crystal, symmetry, case, theory, remark, result, observed
Ba2SrGa2As4, C2/m, -, r2SCAN with spin–orbit coupling, "The undoped crystal's own electrons and holes change the coefficient by 10 μV/K or more up to 10¹⁹ per cm³ at 300 K, up to 10²⁰ at 600 K and up to 10²⁰ at 900 K, and the second set's often at heavier doping and lower temperature too. Those values, of which some even have their sign reversed, hang on the gap, and on giving electrons and holes the same relaxation time. r2SCAN usually makes a gap too narrow. HSE06 gives these bands a gap of 0.44 eV", intrinsic Seebeck coefficient along the least conductive principal axis at 300 K 105 μV/K; intrinsic Seebeck coefficient along the least conductive principal axis at 600 K 62 μV/K; intrinsic Seebeck coefficient along the least conductive principal axis at 900 K 48 μV/K, -
RbCuC₂, P4₂/mmc, electrons, r2SCAN with spin–orbit coupling, -, maximum power factor divided by relaxation time at 300 K with a Seebeck coefficient magnitude of at least 100 μV/K 12 ×10¹⁰ W/(m K² s), -
LuNi, Pnma, -, DFT (PBE), -, ΔHf -0.49 eV atom⁻¹, "formation enthalpy -95 kJ/mol, or -0.49 eV per atom (by high-temperature direct synthesis calorimetry)"
K₂Ca(SO₄)₂·H₂O, P2₁/m, -, DFT (r2SCAN), -, CBM effective mass 0.56 m_e, -